monoclinic Sc2Hf2O7 (space group C2/m)
functional: HSE06
calculated least direct gap: 6.17 eV
calculated band gap with spin-orbit coupling: 6.07 eV
calculated least direct gap with spin-orbit coupling: 6.16 eV

monoclinic KMgZnCl5 (space group C2/c)
functional: r2SCAN+rVV10
calculated least direct gap: 5.22 eV

monoclinic Tl3Co2PaO6 (space group C2/m)
functional: HSE06
calculated least direct gap: 1.49 eV
calculated band gap with spin-orbit coupling: 0.95 eV

tetragonal Cs3TiF7 (space group P4/mbm)
functional: HSE06
calculated least direct gap: 5.18 eV
calculated band gap with spin-orbit coupling: 5.17 eV

scheelite-type silver perrhenate
functional: GW (G₀W₀@r2SCAN)
calculated least direct gap: 4.28 eV
quasiparticle weight at valence top: 0.74
quasiparticle weight at conduction bottom: 0.79
calculated band gap with spin-orbit coupling: 4.06 eV
calculated least direct gap with spin-orbit coupling: 4.19 eV

orthorhombic ZrGeTe4 (space group Cmc21), at the r2SCAN+rVV10 geometry
functional: mTASK
calculated least direct gap: 0.93 eV

rhombohedral ordered Hg0.2Cd0.8Te (space group R3m)
functional: HSE06
calculated least direct gap: 1.03 eV
experimental value: Hg0.2Cd0.8Te (alloy, F-43m): band gap 1.05 eV (300 K, optical transmission)

Er2Sn2O7 (space group Fd-3m)
functional: HSE06
remark: 4f levels left out
calculated least direct gap: 4.51 eV

tetragonal SmYO2Br2 (space group P4mm)
functional: HSE06
remark: 4f levels left out
calculated least direct gap: 5.56 eV

tetragonal zinc(II) selenide (space group P42/mnm)
functional: HSE06
calculated least direct gap: 2.61 eV
experimental value: ZnSe (F-43m): band gap 2.69 eV (direct)

monoclinic Rb2Li2USe4 (space group C2/m)
functional: HSE06
calculated least direct gap: 2.71 eV

tetragonal HfTi2O6 (space group P42/mnm)
functional: HSE06
calculated least direct gap: 3.86 eV
calculated band gap with spin-orbit coupling: 3.74 eV

orthorhombic Fr2ZnS2 (space group Ibam)
functional: HSE06
calculated least direct gap: 3.30 eV
calculated band gap with spin-orbit coupling: 3.16 eV
calculated least direct gap with spin-orbit coupling: 3.23 eV

CdP4 (space group P21/c), on the r2SCAN structure
functional: LC-ωPBE
calculated least direct gap: 5.43 eV
experimental value: band gap 0.91 eV

MnGeO3 (space group Pnma)
functional: HSE06
calculated least direct gap: 3.04 eV

KPb2ScCl8 (space group P2/m)
functional: HSE06
calculated least direct gap: 4.33 eV
calculated band gap with spin-orbit coupling: 3.76 eV
calculated least direct gap with spin-orbit coupling: 3.76 eV

trigonal Mg5GeS6 (space group P-3m1)
functional: HSE06+D3
calculated least direct gap: 2.66 eV
density: 3.11 g/cm³
energy above competing phases: 46 meV/atom

monoclinic Cs2Se2O5 (space group Cm)
functional: HSE06
calculated least direct gap: 5.12 eV
calculated band gap with spin-orbit coupling: 4.92 eV

Sr3MgBr8 (space group C222)
functional: r2SCAN+rVV10
calculated least direct gap: 5.00 eV

ZnSc2O4 spinel
functional: HSEsol
calculated least direct gap: 4.88 eV
density: 4.48 g/cm³
energy above competing phases: 40 meV/atom

triclinic YPSe2S2 (space group P-1)
functional: HSE06
calculated least direct gap: 2.40 eV
calculated band gap with spin-orbit coupling: 2.28 eV

C11H17NO3S (space group P-1)
functional: HSE06
calculated least direct gap: 5.10 eV
calculated band gap with spin-orbit coupling: 5.10 eV

trigonal La2H2TeSe (space group P-3m1)
functional: r2SCAN
calculated least direct gap: 2.22 eV
calculated band gap with spin-orbit coupling: 2.02 eV

monoclinic AgAu3I4 (space group C2)
functional: HSEsol
calculated least direct gap: 2.78 eV
density: 7.50 g/cm³